Calculated properties

According to mBEEF, Sr2Ca3Bi2O2 (P-4m2) has an electron band mass of 0.20 m0.
At the r²SCAN+rVV10 and r²SCAN level, MgAl2Se4 (I-42m) shows a conduction-band Fröhlich electron–phonon coupling constant of 0.547, a stabilisation energy of the electron polaron of 24 meV, an effective mass of the electron polaron of 0.24 m0, a hole Fröhlich parameter αh of 1.41, a hole polaron binding energy of 61 meV and an effective mass of the hole polaron of 1.4 m0.
At the BLYP level, PrScO3 (Pnma) shows a volume of 13.8 Å3/atom. In the lab, PrScO3 (Pnma) shows a volume of 13.01 Å³/atom (298 K, diffraction).
At the r²SCAN+rVV10 level, ScPt₃(100) with a WC(101̄0) overlayer, lattice match 2 shows a work of separation W_sep of 4.94 J m⁻², a smallest cross-interface atomic separation of 2.18 angstrom and a ΔΦ (film relative to the substrate) of 0.948 eV.
At the r²SCAN+U level, V₃MoO₆ (vanadium molybdenum oxide) (#146) shows a F_vib(50 K) of 68 meV per atom, a F_vib(100 K) of 68 meV per atom, a F_vib(200 K) of 61 meV per atom, a F_vib(298 K) of 47 meV per atom, a F_vib(600 K) of -30 meV per atom and a F_vib(1000 K) of -189 meV per atom.
According to r²SCAN + SOC, Fr2NaRuF6 (Fm-3m) has a total spin magnetisation (μ₀M_spin) of 0.07 T.
At the a dielectric-dependent hybrid + SOC level, the BiAl₀.₅Sc₀.₅O₃/Ca₀.₅Pb₀.₅TiO₃ heterojunction, coherently strained to (001)-oriented LaAlO₃ (remark: this method failed a lab check: barrier for electrons) shows a conduction band offset Ec(second layer) − Ec(first layer) of -0.620 eV.
At the r²SCAN level, BaCaMnTe₃ (barium calcium manganese telluride) (#63) shows an average on-site plus induced spin moment μs per Mn of 4.92 Bohr magnetons.
According to PET-MAD-S 1.6 (machine-learned potential), Ga₂CuAsSe₂ (#119) has an incompressibility of 63 GPa.
At the r²SCAN level, TaMnCo (Imma) shows a mean Bader charge on tantalum atoms of 0.83 e, a mean Bader charge on manganese atoms of -0.13 e and a mean Bader charge on cobalt atoms of -0.71 e.
According to PBEsol, In2AlN3 (P-3m1) (+1.6% biaxial strain in the (0001) plane) has a calculated band gap of 0.93 eV.
At the r²SCAN level, Sr2EuSbO6 (P21/c) shows a shear modulus G of 65.2 GPa, an elastic modulus of 169 GPa, a Poisson's ratio ν of 0.30, a ρ of 6.27 g/cc, a bulk modulus −V(∂P/∂V) of 138 GPa and an elastic anisotropy index Aᵁ of 0.09. In the lab, Sr2EuSbO6 (tetragonal) shows a density of 6.3 g/cm³.